Q: What cell volume V has been measured for Zr6CCl14 (Cmce, Z = 4, diffraction)?
A: 2042 Å³, or 24.31 Å³ per atom.

Q: What cell volume V has been measured for Cs4Zr3Se14 (C2/c, 84 atoms per cell, 153 K, diffraction)?
A: 2682 Å³, or 31.93 Å³ per atom.

Q: What cell volume V has been measured for Cu4Sn7S16 (rhombohedral, R-3m, hexagonal axes, 81 atoms per cell, polycrystal, mechanically alloyed, spark plasma sintered at 700 C)?
A: 1696 Å³, or 20.94 Å³ per atom.

Task: give the experimental result for ErCuAl (ZrNiAl type, P-62m, 9 atoms per cell).
Answer: cell volume V 168.6 Å³, or 18.73 Å³ per atom

Task: give the experimental result for FeCl3 (molysite, R-3, hexagonal axes, 24 atoms per cell).
Answer: cell volume V 554.9 Å³, or 23.12 Å³ per atom

Task: give the experimental result for BaRuO3 (P63/mmc, 20 atoms per cell, single crystal, single-crystal X-ray diffraction).
Answer: cell volume V 270 Å³, or 13.50 Å³ per atom

Task: give the experimental result for NH4CdC6PO5 (P21/c, Z = 4, 293 K, diffraction).
Answer: cell volume V 786.4 Å³, or 10.92 Å³ per atom

Q: What cell volume V has been measured for Sr8Al12O24S2 (I-43m, Z = 1)?
A: 793.3 Å³, or 17.25 Å³ per atom.